First-principles data

Calculations on WMo [Cmm2] with r²SCAN yield a mean atomic volume of 16 Å³ per atom.
With r2SCAN+rVV10, we obtain for rhombohedral Sc3In3HfSe8 [R-3m] a mean atomic volume of 26 Å³ per atom.
Calculations on a disordered solid solution of YNiBi0.514Sb0.486 [F-43m] with r²SCAN yield a mean atomic volume of 22 Å³ per atom.
With rigid-ion Morse (force field), we obtain for K2NiF4-type Ca2SiO4 [I4/mmm] ((100) plane strained biaxially by +1%) a mean atomic volume of 11 Å³ per atom. As measured, unstrained Ca2SiO4 (P21/c) has a volume of 12.33 Å³/atom (diffraction).
With PBEsol, we obtain for rhombohedral In7P2As3Sb2 [R3m] (uniaxial [1-100] strain of -2.25%) a mean atomic volume of 29 Å³ per atom.
Calculations on cubic MnPb [P213] with HISS yield a mean atomic volume of 24 Å³ per atom.
Calculations on cubic LiNbIrAl [F-43m] with vdW-DF-C09 yield a mean atomic volume of 14 Å³ per atom.
Calculations on A-site-ordered perovskite SmCu3Fe4O12 with r2SCAN+U yield a mean atomic volume of 10 Å³ per atom. Experiment gives it a volume of 10.03 Å³/atom (100 K, diffraction).
With rev-vdW-DF2, we obtain for Ta2NbSe6H3 [Cm] a mean atomic volume of 17 Å³ per atom.
Calculations on monoclinic WMo3 [P21/m] with PET-OMat-S (machine-learned potential) yield a mean atomic volume of 16 Å³ per atom.
With r2SCAN+rVV10, we obtain for tetragonal CaLa2Sb2 [I4/mmm] a mean atomic volume of 33 Å³ per atom.
With r²SCAN, we obtain for TiPdCd [P4/nmm] a mean atomic volume of 17 Å³ per atom.
Calculations on cubic Ti3TaO [Pm-3m] with N12 yield a mean atomic volume of 14 Å³ per atom.
With r²SCAN, we obtain for trigonal Cd2MgSeTe2 [P3m1] a mean atomic volume of 32 Å³ per atom.
Calculations on tetragonal Na2BaNpF8 [I-4m2] with r2SCAN+U yield a mean atomic volume of 15 Å³ per atom.
With vdW-DF3-opt2, we obtain for monoclinic Zn3Al3Sb2AsSe3 [Cm] a mean atomic volume of 25 Å³ per atom.
With r²SCAN, we obtain for hexagonal Sc4AuC2Sb [P-6m2] a mean atomic volume of 17 Å³ per atom.
Calculations on monoclinic ZnInAl [P21/m] with r²SCAN yield a mean atomic volume of 20 Å³ per atom.
With PBEsol, we obtain for tetragonal K2PtBr6 [P4/mnc] a mean atomic volume of 30 Å³ per atom. As measured, K2PtBr6 (Fm-3m) has a volume of 30.80 Å³/atom (diffraction).
With r²SCAN, we obtain for hexagonal VNiGa [P63/mmc] a mean atomic volume of 13 Å³ per atom.
Calculations on Pt2CuZn [Cmmm] with PBEsol yield a mean atomic volume of 14 Å³ per atom.
With r²SCAN, we obtain for monoclinic Au3GaO4 [C2] a mean atomic volume of 15 Å³ per atom.
With r²SCAN, we obtain for K6Ge2O7 [P21/c] a mean atomic volume of 18 Å³ per atom.
Calculations on cubic YRhTe [F-43m] with PET-MAD-S 1.6 (machine-learned potential) yield a mean atomic volume of 23 Å³ per atom.